Simulation summary

digallium tritelluride [I4₁md], -0.75% biaxial strain in the (001) plane by HISS → calculated minimum direct band gap 2.024 eV
Pb2SeTe [Pmm2], +1.6% uniaxial strain along [010] by HSE06 → calculated minimum direct band gap 0.854 eV, total energy per atom referenced to zero strain 2.628 meV per atom, σ (uniaxial, tension positive) 1.568 GPa [expt.: unstrained PbSe0.5Te0.5 (alloy, Fm-3m): band gap = 0.3 eV (300 K, optical gap)]
Rb₂AuH₅ [I4mm], on the lattice of Cs2AuH5 by HSE06 → calculated minimum direct band gap 2.635 eV
lanthanum indate [P6₃/mmc], -1.2% biaxial strain in the (0001) plane by PBEsol → calculated minimum direct band gap 2.454 eV
orthorhombic perovskite potassium niobium oxide, +1.2% biaxial strain in the (001) plane by HSE06 → calculated minimum direct band gap 4.311 eV
chalcopyrite magnesium germanium phosphide, at 1.5 GPa by DD-RSH-CAM → calculated minimum direct band gap 2.058 eV [expt.: MgGeP2 (sphalerite, F-43m) at ambient pressure: band gap = 2.0 eV]
Sb₂SnSe₅ [P1], -1.6% biaxial strain in the (001) plane by LDA → calculated minimum direct band gap 1.221 eV
MgBi₂O₆ [P4̄2₁m] by HSE12 → calculated minimum direct band gap 0.252 eV [expt.: MgBi2O6 (trirutile, P42/mnm): band gap = 1.66 eV (powder, UV-Vis diffuse reflectance)]
selenium trioxide [P4̄2₁c], at 2 GPa by HSEsol → calculated minimum direct band gap 4.227 eV
YCuGeS₃ [P2₁/m] by r²SCAN → calculated minimum direct band gap 1.499 eV
beta-Ga2Se3 [Cc], +2% uniaxial strain along [001], other dimensions held by HSE06 → calculated minimum direct band gap 2.088 eV [expt.: unstrained Ga2Se3 (β, Cc): band gap = 1.98 eV (300 K, electrical)]
Li₄SrN₂ [I4₁/amd] by HSE06 → calculated minimum direct band gap 2.151 eV
CuGeSiP₃(010) slab [Cm], 3.7 Å film by HSE06 → calculated minimum direct band gap 1.628 eV
BeAg₂GeTe₃Se [P1], +1.5% biaxial strain in the (001) plane by HSE06 → calculated minimum direct band gap 1.321 eV, total energy per atom referenced to zero strain 1.970 meV per atom, average in-plane stress (tensile positive) 0.768 GPa
C₆H₄F₄Cl₂N₂ [P1̄] by DD-r²SCANH → calculated minimum direct band gap 7.400 eV
triclinic niobium trisulfide, +1.5% shear strain between [100] and [010] by MVS → calculated minimum direct band gap 0.814 eV [expt.: unstrained NbS3 (type II, P21/m): band gap = 0.38 eV (Peierls gap 2Δ of the charge-density-wave state)]
YInGa₂N₄ [I4̄], -1.2% biaxial strain in the (001) plane by HSE06 → calculated minimum direct band gap 2.726 eV
RuIn₃ [P4₂/mnm] by HISS → calculated minimum direct band gap 1.219 eV
CH₃N₃O₂Se [P1̄], at 6 GPa by HSE06+D3(BJ) → calculated minimum direct band gap 4.987 eV
half-Heusler YPdSb, -3.6% biaxial strain in the (001) plane by B3LYP → calculated minimum direct band gap 1.597 eV
Ca₄Bi₂O [I4/mmm], +1.5% uniaxial strain along [100] by LDA → calculated minimum direct band gap 1.020 eV
Rb₂AsOF₅ [I4mm], +0.5% biaxial strain in the (110) plane by LDA → calculated minimum direct band gap 3.376 eV
SeS [C2] by r²SCAN+D4 → calculated minimum direct band gap 1.825 eV
ordered Rb₂Se₀.₅Te₀.₅ [R3̄m], -2.4% biaxial strain in the (11-20) plane by GW (G0W0@r²SCAN) → calculated minimum direct band gap 3.477 eV